Formula & Space group & Case & Functional & Remark & Result & lab value \\
\hline
CTa$_2$Zr & Cmmm, #65 & biaxially strained by +1% in the (001) plane & HSE06 & - & lowest ω$_{opt}$(Γ) (< 0 if imaginary) 119.7 1/cm & - \\
BaCl$_6$K$_2$Sr & P2$_1$/c, #14 & - & r2SCAN+rVV10 & - & ΔE$_{hull}$ 68 meV/atom; cohesion energy 4.03 eV/atom; density 2.63 g cm⁻³ & - \\
Ag$_6$AuZn$_2$ & C2/m, #12 & - & r2SCAN & - & K$_0$ 106 GPa & - \\
YScSi & I4/mmm & - & r2SCAN & - & average volume per atom 22.9 Å³/atom & - \\
LaO$_6$RhSr$_3$ & R$\bar{3}$c, #167 & - & r2SCAN & - & average volume per atom 14.8 Å³/atom & - \\
Y2CI2 & R-3m & sheet, 1 layer & r2SCAN+D3(BJ) & - & formation energy from the elements -1.35 eV/atom & - \\
Ge$_3$LaZn & I$\bar{4}$m2, #119 & - & MACE-MPA-0 (machine-learned potential) & doubtful: it relaxed to a cell whose proportions differ from the given one's by over 8%; without LO-TO splitting & maximum zone-center phonon frequency (no LO-TO splitting) 145 1/cm & - \\
Fe$_3$MnNi$_{12}$ & P4/mmm, #123 & - & PET-OMat-S (machine-learned potential) & without LO-TO splitting & maximum zone-center phonon frequency (no LO-TO splitting) 284 1/cm & - \\
strontium orthostannate (Sr$_2$SnO$_4$) & P4$_2$/ncm, #138 & rhenium-on-strontium substitution, 1 out of 8 & vdW-DF2 & - & net μ$_{spin}$ per cell 3 μ_B; largest on-site spin moment 2.198 μ_B & - \\
Cd$_6$CuInO$_8$ & P$\bar{4}$2m, #111 & sodium-on-cadmium substitution (site 3 of 3), 1 out of 12 & PBEsol & - & density of electronic states g(E) within roughly 0.4 eV on either side of the Fermi level 0.292 states/eV per atom; spin polarization ratio near the Fermi energy -49.03 %; net μ$_{spin}$ per cell 1.34 μ_B; largest on-site spin moment 0.432 μ_B & - \\
CrI$_3$Rb & C2/c, #15 & - & r2SCAN+U+rVV10 & - & magnitude of the Cr spin magnetic moment with spin-orbit coupling 3.73 μ_B & - \\
film of Ir(111) on ReO$_3$(110) & - & - & r2SCAN+rVV10 & - & separation between the metal and substrate slabs 2.03 Å & - \\
BeSnAsP & Cc & - & r2SCAN & signs depend on the cell's orientation & e$_{31}$ component of the piezoelectric stress tensor -0.06 C/m²; e$_{32}$ component of the piezoelectric stress tensor 0.05 C/m²; e$_{33}$ component of the piezoelectric stress tensor 0.00 C/m²; e$_{35}$ component of the piezoelectric stress tensor -0.01 C/m² & - \\
HfN(100) (Fm$\bar{3}$m) on top of HfSiO$_4$(101) (I4$_1$/amd), fit 2 & - & - & r2SCAN+rVV10 & this method failed a lab check: work of separation & work of separation per unit area 1.77 J m⁻² & - \\
AsMgPSn & I2$_1$2$_1$2$_1$, #24 & oxygen-on-arsenic substitution, optimal growth conditions for forming the defect & r2SCAN+rVV10 with HSE06 band edges & - & formation energy for E$_F$ in the middle of the band gap 2.80 eV & - \\
iron trigallide (FeGa$_3$) & P4$_2$/mnm, #136 & - & OFR2 & - & speed of sound for longitudinal waves 5.47 km s⁻¹; transverse elastic wave velocity 3.20 km s⁻¹; Θ$_D$ 423 K & Debye temperature = 382 K (single crystal, calorimetric, T^3 term of heat capacity below 3 K) \\